crystal	space group	functional	result	lab value
Hf<sub>2</sub>Co<sub>2</sub>PdAl<sub>5</sub>	P4/mbm, tetragonal	r2SCAN	ε<sub>1</sub> at 633 nm -4.3; Im(ε) at 633 nm 22	-
Nb<sub>6</sub>CrGa	Pm-3, cubic	r2SCAN	average Bader volume per Nb atom 17.2 Å3; average Bader volume per Cr atom 15.4 Å3; average Bader volume per Ga atom 18.3 Å3	-
TmPt2	Fd-3m	optB88-vdW	unit-cell parameter a 7.640 Å	a = 7.556 Å (diffraction)
Ag<sub>7</sub>Te	Fm-3m, cubic	r2SCAN	average volume per atom 19 Å³/atom	-